Calculated properties

| Crystal | Symmetry | System | experiment | Theory | Remark | Result |
|---|---|---|---|---|---|---|
| orthorhombic RbBa2SbO5 | Immm | - | - | r2SCAN meta-GGA | - | distance between the nearest antimony and oxygen atoms 2.00 Å; distance between the nearest barium and oxygen atoms 2.61 Å; distance between the nearest rubidium and oxygen atoms 3.15 Å |
| orthorhombic SrZnP | Pnma | - | - | r2SCAN meta-GGA | - | distance between the nearest zinc and phosphorus atoms 2.40 Å; distance between the nearest strontium and phosphorus atoms 3.01 Å |
| CaLaRh | R-3m | - | - | r2SCAN+rVV10 | - | bare conduction-electron plasma energy Ep 2.24 eV; lowest principal unscreened plasma frequency 1.82 eV; lowest bulk plasmon energy 10.49 eV; −Re(ε)/Im(ε) at a wavelength of 633 nm 0.08; solar absorptance of an opaque sample 46 %; daylight transmission at 10 nm thickness 32 % |
| orthorhombic Ag8In4Ga | Pmm2 | - | - | r2SCAN meta-GGA | - | ωp 6.18 eV; rms electron group velocity at EF 9.69 ×10⁵ m/s; λ × ρ0 13.1 ×10⁻¹⁶ Ω m²; smallest intraband plasma frequency 5.03 eV; maximum plasma frequency 6.85 eV; resistivity × MFP along the best axis 11.1 ×10⁻¹⁶ Ω m² |
| Rb3AgNp2S6 | C2/m | - | - | r2SCAN+rVV10 | - | energy above hull (E_hull) 41 meV atom⁻¹; cohesive energy 4.37 eV per atom; D_calc 5.29 g cm⁻³; formation energy per atom including spin-orbit coupling -1.539 eV per atom |
| Rb2Li2PuSe4 | C2/m | - | - | r2SCAN+rVV10 | - | energy above hull (E_hull) 0.0 meV atom⁻¹; cohesive energy 3.71 eV per atom; D_calc 5.08 g cm⁻³; formation energy per atom including spin-orbit coupling -1.564 eV per atom |
| trigonal TaSi2C3 | P3m1 | at 6 GPa | - | LAK | - | DOS within ~0.4 eV of EF 0.159 states/eV per atom |
| orthorhombic Ho3CrB7 | Cmcm | - | volume = 11.37 Å³/atom (diffraction) | r2SCAN meta-GGA | - | cell volume per atom 11.4 Å³/atom |
| MgTlO6Cl | P312 | - | - | GGA-PBEsol | without LO-TO splitting | top zone-centre optical mode 673 cm-1 |
| tetragonal CaRhAs2 | I4/mmm | - | - | r2SCAN meta-GGA | - | energy width ΔE of the hyperbolic window 0.22 eV; mean interband ε″ (800–2500 nm) 34 |
| orthorhombic BaLaCuTeSe2 | Pnma | - | - | r2SCAN+rVV10 | - | electric field gradient Vzz at Te 7.87 ×10²¹ V/m²; quadrupole asymmetry parameter for tellurium 0.43 |
| BaPdIn2Sn | I4mm | - | - | r2SCAN meta-GGA | - | number of electrons in occupied 5p states per In atom 2.1; centre of gravity of the occupied In 5p states with respect to the Fermi energy -2.84 eV; number of electrons in occupied 5s states per Sn atom 1.5; centre of gravity of the occupied Sn 5s states with respect to the Fermi energy -7.12 eV; number of electrons in occupied 5p states per Sn atom 3.0; centre of gravity of the occupied Sn 5p states with respect to the Fermi energy -2.31 eV |
| Co2FeAl(100) [Fm-3m]/SrSnO3(010) [Pnma] junction | - | - | - | r2SCAN+rVV10 | - | shortest interatomic distance across the interface 1.91 Å; interfacial dipole shift 0.15 eV |
| tetragonal Cs3Cd2Br7 | I4/mmm | - | - | r2SCAN+rVV10 | - | distance between the nearest cadmium and bromine atoms 2.71 Å; distance between the nearest cesium and bromine atoms 3.58 Å |
| MgSiAsP | I212121 | Fe on Mg's site | - | r2SCAN with HSE06 band edges | - | zero-phonon line energy E_ZPL for capture of an electron by the defect with charge +1 1.44 eV; lattice relaxation energy for electron capture by the +1 charge state 0.13 eV; PL peak position for radiative electron capture by the +1 charge state 1.32 eV; luminescence band width at 300 K for capture of an electron by the defect with charge +1 0.19 eV |
| orthorhombic Ag2ZrF7 | Cmcm | - | - | PBE0 | - | cell volume per atom 15.5 Å³/atom |
| tetragonal SrCa2RhIn | P4/mmm | - | - | r2SCAN meta-GGA | - | energy width ΔE of the hyperbolic window 0.00 eV; mean interband ε″ (800–2500 nm) 18 |
| monoclinic Ba4AuI2Br | P2/m | - | - | HSE06 hybrid DFT | - | calculated VBM–CBM gap 0.00 eV |
| trigonal PbGaNpCl6 | P-31c | - | - | r2SCAN+U | - | ΔEf -1.65 eV per atom |
| orthorhombic copper metagermanate | - | 3d5/2 core orbital of germanium | - | HSE06 hybrid DFT | - | binding energy below the valence band edge 29.18 eV |
| Cs2Se | Pnma | - | - | r2SCAN+rVV10 and r2SCAN | - | centre of the most intense infrared absorption band 97 cm-1; intensity of the strongest infrared line 73.2 km/mol; total intensity of the IR-active modes 258 km/mol; frequency of the highest polar LO mode 141 cm-1 |
| Sr3GeO(100) [Pnma] grown on GaAs(110) [F-43m] | - | - | - | r2SCAN+rVV10 with HSE06 band edges | - | VBO (film relative to the substrate) 0.776 eV; CBO (film relative to the substrate) 0.128 eV |
| K2Hg3Ge2Se8 | Aea2 | - | - | r2SCAN+rVV10 | - | distance between the nearest germanium and selenium atoms 2.31 Å; distance between the nearest mercury and selenium atoms 2.49 Å; distance between the nearest potassium and selenium atoms 3.29 Å |
| KAsF4 | C2 | - | - | GGA-PBEsol | - | orientationally averaged electronic relative permittivity εr,∞ 2.225; zero-frequency electronic refractive index (directional average) 1.492 |